At the DD-r2SCANH with spin-orbit coupling level, Ba3Lu2O6 (Cmce) shows a calculated E<sub>g</sub> of 4.84 eV. At the r²SCAN level, Cu<sub>2</sub>CdGeSe<sub>4</sub> (Pmn2<sub>1</sub>, no. 31) (at 300 K) shows a phonon thermal conductivity of 3.5 W/m-K, a lattice contribution to thermal conductivity in the isotopically pure limit of 3.5 W/m-K, a lattice thermal conductivity of a polycrystal with 100 nm grains of 1.6 W/m-K, a lattice thermal diffusivity α<sub>L</sub> of 2.1 mm²/s, a C<sub>V</sub> per unit volume of 1.71 MJ/(m³ K) and a heat-capacity-weighted anharmonic linewidth (% of frequency) of 3.5. According to GGA-PBEsol, BaCd<sub>2</sub>Pb<sub>3</sub>S<sub>6</sub> (C2/m, no. 12) has an electron effective mass of 0.23 m_e. At the r2SCAN+U level, Mg<sub>3</sub>Fe<sub>4</sub>V<sub>6</sub>O<sub>24</sub> (P-1, no. 2) shows an electron mass 20° off the ab-plane normal of 16 m_e and an effective mass m<sub>n</sub>* for electrons 20° away from the a axis of 36 m_e. At the r2SCAN + SOC level, electrons in vacancy-ordered double perovskite Cs2PtBr6 (Fm-3m) shows a S at carrier concentration 1e+18 cm⁻³ and T = 300 K of -516 uV/K, a S at carrier concentration 1e+19 cm⁻³ and T = 300 K of -320 uV/K, a S at carrier concentration 1e+20 cm⁻³ and T = 300 K of -141 uV/K and a S at carrier concentration 1e+21 cm⁻³ and T = 300 K of -36 uV/K. At the HSE level, Hf2VTe4 (C2/m) shows a calculated E<sub>g</sub> of 0.00 eV. At the r²SCAN level, Sr<sub>3</sub>Y<sub>3</sub>ScS<sub>8</sub> (R-3m, no. 166) shows a reflectance at 450 nm of 13 %, a reflectance at 550 nm of 10 %, a reflectance at 633 nm of 6 % and a reflectance at 650 nm of 6 %. According to r²SCAN, Y2NiZn (P21/m) (+1.6% uniaxial strain along [001], other dimensions held) has a density of states N(E) averaged over approximately E<sub>F</sub> ± 0.2 eV of 0.862 states/eV per atom, a strain energy per atom of 1.003 meV per atom and a tension-positive uniaxial stress of 1.059 GPa. According to HSE, santarosaite (CuB2O4) has a calculated E<sub>g</sub> of 3.75 eV. As measured, CuB2O4 (I-42d) has an optical gap of 4.0 eV (roughly, the edge of charge-transfer absorption, at an unstated temperature). According to r2SCAN-L, CsLi2TeI (I4mm) (remark: doubtful) has a reciprocal of the direction-averaged inverse hole effective mass of 1.309 m_e. At the vdW-DF2 level, scheelite-type ScVO<sub>4</sub> (+0.75% biaxial strain in the (001) plane) shows a strain energy per atom of 0.150 meV per atom and a mean in-plane stress (negative in compression) of 2.021 GPa. According to r²SCAN, HfTa<sub>3</sub>Cr<sub>8</sub> (P3m1, no. 156) has a calculated E<sub>g</sub> of 0.00 eV. At the r2SCAN+rVV10 shifted to the HSE06 gap level, Na<sub>3</sub>Ho<sub>2</sub>ScTe<sub>6</sub> (C2/m, no. 12) (remark: 4f levels left out) shows a calculated absorption edge offset above E<sub>g</sub> of 0.76 eV, an optical absorption edge at 10 μm⁻¹ (direct transitions only) of 2.57 eV, a 589 nm absorption coefficient due to k-conserving transitions of 0.00 per μm and a η<sub>max</sub> of an ideal 0.5 μm thick solar cell (direct transitions only) of 9.0 %. According to r2SCAN + SOC, MgHgS<sub>2</sub> (Cm, no. 8) has a largest principal value of the undoped σ/τ tensor at 900 K of 0.00092 ×10¹⁸ per Ω m s, a second-largest eigenvalue of the σ/τ tensor at zero doping and 900 K of 0.00066 ×10¹⁸ per Ω m s and a lowest principal conductivity over scattering time at 900 K without doping of 0.00059 ×10¹⁸ per Ω m s. At the r²SCAN level, Ag5F7 (P-1) shows a Pugh's ratio B/G of 6.13, a longitudinal speed of sound of 3.49 km/s, a transverse sound velocity of 1.28 km/s, a Debye sound velocity v<sub>D</sub> of 1.45 km/s, a Debye characteristic temperature of 178 K and a minimum lattice thermal conductivity of 0.57 W/m-K. According to MACE-MPA-0 (machine-learned potential), Ag<sub>2</sub>Fe<sub>2</sub>TeS<sub>3</sub> (C2, no. 5) (remark: not the ground state) has a minimum optical phonon frequency ω<sub>min</sub> at the Γ point (imaginary modes negative) of 16.15 cm-1. According to r2SCAN+rVV10 with HSE06 band edges, Pnma Sr<sub>2</sub>Si (100) contacted by Pm-3m TmTl (110) (remark: this method failed a lab check: a barrier's change between two metals on one substrate; 4f levels left out) has a Schottky barrier Φ<sub>n</sub> of 0.209 eV and a Schottky barrier Φ<sub>p</sub> of 0.583 eV. According to r²SCAN, Ca<sub>5</sub>Te<sub>3</sub>O<sub>14</sub> (Cmce, no. 64) has an electron effective mass of 0.54 m_e. At the r2SCAN+rVV10 level, the (10-13) surface of InNb3Te2I6 (P3m1) shows a surface energy per unit area of 0.19 J/m2. According to r²SCAN, Nd<sub>4</sub>MnOSe<sub>6</sub> (P6<sub>3</sub>mc, no. 186) has a principal component of the electric field gradient at the manganese site of 0.48 ×10²¹ V/m², a manganese electric field gradient (EFG) asymmetry parameter of 0.00, a magnitude of the Mn quadrupole coupling constant of 3.85 MHz, a position of the highest-frequency peak in the manganese NQR spectrum of 1.15 MHz, a principal component of the electric field gradient at the oxygen site of 1.03 ×10²¹ V/m² and an oxygen electric field gradient (EFG) asymmetry parameter of 0.00. According to r²SCAN, Tb2FeCoC2 (P42/mcm) has a bulk modulus B<sub>0</sub> of 129 GPa. According to r2SCAN shifted to the HSE06 gap, Y2Bi2O7 (P21) has a static index of refraction (electronic only) of 2.21, an ε<sub>inf</sub> of 4.88, a n at 589 nm of 2.35, a double refraction at long wavelengths of 0.067, a birefringence Δn at 589 nm of 0.135 and an optical absorption edge at 1 μm⁻¹ (direct transitions only) of 2.41 eV. According to r²SCAN, Na<sub>5</sub>Os<sub>3</sub>O<sub>12</sub> (P31m, no. 157) has an average QTAIM charge of Na of 0.90 e, an average QTAIM charge of Os of 2.54 e and an average QTAIM charge of O of -1.01 e. At the r²SCAN level, Mg<sub>5</sub>Ag (Cm, no. 8) shows a bulk modulus B<sub>0</sub> of 46 GPa.